| Crystal | Symmetry | Case | Method | Remark | Result | experiment |
|---|---|---|---|---|---|---|
| FeSbTe | P21/c | - | r2SCAN meta-GGA | - | ΔE_f 0.02 eV atom⁻¹ | - |
| orthorhombic GaRhS3 | Pnma | - | r2SCAN meta-GGA | - | valence-band Fröhlich constant 0.660; E_b (hole polaron) 20 meV; hole polaron effective mass 1.5 mₑ; averaged LO-phonon energy E_LO 29 meV | - |
| NaPb2CrCl8 | P2/m | - | r²SCAN+U+rVV10 shifted to the HSE06 gap | - | static index of refraction (electronic only) 1.98; ε_inf 3.91; index of refraction at 589 nm 2.06; Δn (long-wavelength limit) 0.009; birefringence at 589 nm 0.022; Abbe number 15 | - |
| monoclinic La8Ni2Ir | C2/m | - | r2SCAN meta-GGA | - | density 6.71 g cm⁻³ | - |
| hexagonal ZnNi5 | P-62m | - | r2SCAN meta-GGA | - | ΔE_f -0.03 eV atom⁻¹ | - |
| trigonal La6Al2GeS14 | P3 | at 600 kelvin | r2SCAN meta-GGA | - | phonon thermal conductivity (κ_ph) 0.91 W/(m·K); isotopically pure lattice thermal conductivity 0.91 W/(m·K); lattice thermal conductivity including grain-boundary scattering (100 nm grains) 0.76 W/(m·K); lattice thermal diffusivity (D_lat) 0.53 mm²/s; volumetric heat capacity at constant volume 1.71 MJ/(m³ K); heat-capacity-weighted mean anharmonic linewidth relative to frequency (%) 6.1 | - |
| Ag4HgCl8 | P-1 | - | HSE06 hybrid DFT | - | theoretical E_g (direct) 0.85 eV | - |
| tetragonal yttrium dicarbide | I4/mmm | under +1.8% shear between [100] and [001] | vdW-DF | - | theoretical E_gap 0.00 eV | unstrained YC2 (I4/mmm): band gap = 0 eV (a metal, no gap) |
| PuAgSn | P63/mmc | - | r2SCAN meta-GGA | - | magnitude of the Pu spin magnetic moment with spin-orbit coupling 5.09 μ_B; net μ_spin (SOC) 5.56 μB per formula unit | - |
| orthorhombic Li2Nd2Si3 | Cmcm | - | r2SCAN meta-GGA | - | real part of the dielectric constant at a wavelength of 633 nm 8.4; imaginary permittivity ε″ at 633 nm 23 | - |
| cubic Ni5AuSe8 | F-43m | - | r2SCAN meta-GGA | - | μ_Au -0.04 μ_B | - |
| monoclinic Ca2PdP | P2_1/m | - | r2SCAN meta-GGA | - | average volume of calcium atoms by Bader partitioning 14.8 Å3; average volume of palladium atoms by Bader partitioning 31.0 Å3; average volume of phosphorus atoms by Bader partitioning 31.1 Å3 | - |
| rhombohedral CaZrBi2 | R-3m | - | r²SCAN+SOC | doubtful: it includes the strain energy of another functional's geometry | ΔE_f -0.71 eV atom⁻¹ | - |
| trigonal BaTiAsPO8 | P3 | - | EV93 | doubtful | electron band mass 4.36 mₑ | - |
| orthorhombic ScHf3N | Pmn2_1 | - | r2SCAN meta-GGA | - | average Bader charge of Sc 1.34 e; average Bader charge of Hf 0.23 e; average Bader charge of N -2.03 e | - |
| CsHgBr3 | C2/c | - | r²SCAN+rVV10 | - | average Bader charge of Cs 0.87 e; average Bader charge of Hg 0.71 e; average Bader charge of Br -0.53 e | - |